First-principles data

Q: What does HSE06 hybrid DFT give for BaCaSbBr (R-3m)?
A: The theoretical E$_g$ is 2.60 eV.

Task: estimate the r2SCAN+U result for Ti2O3 (Cc).
Answer: net magnetization 0.00 μB/atom

Q: What does r2SCAN meta-GGA give for In2AlCrS6 (C2/c)?
A: The ⟨V$_{Bader}$⟩(In) is 18.3 Å³, the ⟨V$_{Bader}$⟩(Al) is 4.7 Å³, the ⟨V$_{Bader}$⟩(Cr) is 10.1 Å³ and the ⟨V$_{Bader}$⟩(S) is 26.3 Å³.

Q: What does r2SCAN meta-GGA give for tetragonal TiTa$_2$Ru (I4/mmm)?
A: The NN Ti–Ru separation is 2.70 Å, the NN Ta–Ru separation is 2.72 Å and the minimum Ta–Ta interatomic distance is 2.83 Å.

Q: What does r2SCAN+rVV10 give for triclinic KC$_4$O$_3$SF$_9$ (P$\bar{1}$)?
A: The elastic tensor component C$_{44}$ is 6.0 GPa, the elastic tensor component C$_{55}$ is 5.0 GPa, the elastic tensor component C$_{66}$ is 11.4 GPa, the elastic tensor component C$_{14}$ is 1.5 GPa, the elastic tensor component C$_{15}$ is 0.6 GPa and the elastic tensor component C$_{16}$ is 0.1 GPa.

Task: estimate the r2SCAN meta-GGA result for orthorhombic Sc$_5$ZrIn$_4$ (Pmmm).
Answer: NN Sc–In separation 3.09 Å and NN Sc–Zr separation 3.18 Å

Q: What does r2SCAN meta-GGA give for NH4ZnBP2O8 (P-1)?
A: The elastic tensor component C$_{24}$ is -4.0 GPa, the elastic tensor component C$_{25}$ is 2.1 GPa, the elastic tensor component C$_{26}$ is 0.6 GPa, the elastic tensor component C$_{34}$ is -5.1 GPa, the elastic tensor component C$_{35}$ is -7.1 GPa and the elastic tensor component C$_{36}$ is 4.0 GPa.

Q: What does r2SCAN+rVV10 give for trigonal Cs$_2$Np$_2$SeS$_3$ (P3m1)?
A: The electric field gradient V$_{zz}$ at Se is 0.91 ×10²¹ V/m² and the EFG asymmetry (Se) is 0.82.

Q: What does SevenNet-0+D3(BJ) (machine-learned potential) give for orthorhombic LaLu$_2$TaO$_7$ (Cmcm)?
A: The softest optical mode frequency at q = 0 (negative if unstable) is 70.14 cm⁻¹.

Q: What does DFT-LDA give for cubic La$_2$AuGe (Fm$\bar{3}$m) (fixed La$_2$ZnGe cell)?
A: The DOS within ~0.2 eV of E$_F$ is 1.125 states/eV per atom and the avg. Fermi velocity v$_F$ is 2.698 10⁵ m/s.

Task: estimate the r2SCAN meta-GGA result for monoclinic Y$_6$GeSe$_2$S$_3$ (C2/m).
Answer: worst-axis ρ$_{0λ}$ 20.5 ×10⁻¹⁶ Ω m²

Q: What does r2SCAN meta-GGA give for hexagonal CaLaMg$_{14}$ (P$\bar{6}$m2)?
A: The Bader partial charge averaged over Ca sites is 1.16 e, the Bader partial charge averaged over La sites is -0.97 e and the Bader partial charge averaged over Mg sites is -0.01 e.

Q: What does r2SCAN meta-GGA give for CePd₂Al₂ (P4/nmm, #129)?
A: The volume per atom is 19.3 Å^3/atom.
Experimentally, it has a volume of 19.09 Å³/atom (293 K, diffraction).

Q: What does r2SCAN+rVV10 give for monoclinic HfZrSn$_2$S$_8$ (P2/m) (superlattice period 1 + 1)?
A: The reciprocal of the direction-averaged inverse hole effective mass is 0.700 m_0 and the median ħω of optical transitions is 5.203 eV.

Task: estimate the WC result for CoPtNiSi6 (P3m1).
Answer: DOS within ~0.2 eV of E$_F$ 0.187 states/eV per atom

Task: estimate the r2SCAN+rVV10 result for ZnPtF6 (R-3).
Answer: net magnetization 0.00 μB/atom

Task: estimate the r2SCAN meta-GGA result for Ti3Ag2 (I4/mmm).
Answer: net magnetization 0.00 μB/atom

Task: estimate the r2SCAN meta-GGA result for Ti2Mn2CoIrGe2 (P-4m2).
Answer: electric field gradient V$_{zz}$ at Ti 1.61 ×10²¹ V/m², EFG asymmetry (Ti) 0.85, size of the Ti NMR quadrupolar coupling C$_Q$ 9.60 MHz, maximum titanium nuclear quadrupole resonance (NQR) frequency 1.90 MHz, electric field gradient V$_{zz}$ at Co -0.39 ×10²¹ V/m² and EFG asymmetry (Co) 0.00

Task: estimate the G₀W₀@r2SCAN, before the exciton result for tetragonal MgInGaSe$_4$ (I$\bar{4}$).
Answer: theoretical QP gap E$_g$ (G₀W₀, no e–h interaction) 2.98 eV

Q: What does r2SCAN+D3(BJ)-ATM give for a sheet of WMo3Se4Te4 (Cm) (2 layers)?
A: The cleavage energy E$_{cl}$ is 0.38 J/m2.

Task: estimate the DFT-LDA result for orthorhombic Al$_2$S$_3$ (aluminium sulfide) (Imm2).
Answer: theoretical E$_g$ 1.68 eV
In experiments on Al2S3 (P61), the band gap is 4.1 eV.

Q: What does optB88-vdW give for FePt6Pd (Pmm2) (on the lattice of FeCo6Pd)?
A: The theoretical E$_g$ is 0.00 eV.

Task: estimate the DFT (PBEsol) result for tetragonal MgTl$_2$SiSe$_4$ (I$\bar{4}$2m) (+1% (001) biaxial strain).
Answer: strain energy 0.912 meV atom⁻¹ and mean in-plane stress σ$_∥$ (positive = tensile) 0.560 GPa

Task: estimate the r2SCAN + SOC result for conduction electrons in monoclinic MgCd$_2$O$_3$ (Cc).
Answer: Seebeck coefficient at 300 K and a carrier concentration of 1e+18 cm⁻³ -298 μV/K, Seebeck coefficient at 300 K and a carrier concentration of 1e+19 cm⁻³ -125 μV/K and Seebeck coefficient at 300 K and a carrier concentration of 1e+20 cm⁻³ -35 μV/K